First-principles data

1. CH3Br (P21/c, no. 14), at the lattice parameters of CH3Cl: HSE06+D3(BJ) computed Eg 5.76 eV
2. SrY2O4 (strontium yttrium oxide) (Pnma, no. 62): HSEsol computed Eg 5.24 eV; vs experimental value: band gap 6.1 eV (vacuum-ultraviolet reflectance)
3. Ga3PAs2 (I-4m2, no. 119): PBE0 computed Eg 2.34 eV
4. MnV7 (I4/mmm, no. 139): optB88-vdW computed Eg 0.00 eV
5. TaSrB4 (P6/mmm, no. 191): HSE06 computed Eg 0.00 eV
6. K2RbFrOI2 (I4mm, no. 107): DD-RSH-CAM computed Eg 4.12 eV
7. GaCoSc2Ge (C2/m, no. 12), at the lattice parameters of Sc2CoSiGe: HSE06 computed Eg 0.00 eV
8. Al4B3P3As4 (R3m): HSE06 computed Eg 1.27 eV